crystal	symmetry	system	method	C<sub>v</sub> (r2SCAN, harmonic, T = 298 K) [J/(mol K)]	measured
BaF₆Sn	R3̄	element: Sn	r2SCAN, harmonic, at constant volume	170.4	-
U3Si	I4/mmm	element: U	r2SCAN, harmonic, at constant volume	94.8	U3Si (I4/mcm): heat capacity = 107.9 J/(mol K) (298.15 K, calorimetry)
FeGdB<sub>4</sub>	Pbam, no. 55	-	r2SCAN, harmonic, at constant volume	98.4	-
chalcopyrite BeSiP<sub>2</sub>	-	-	r2SCAN, harmonic, at constant volume	74.4	-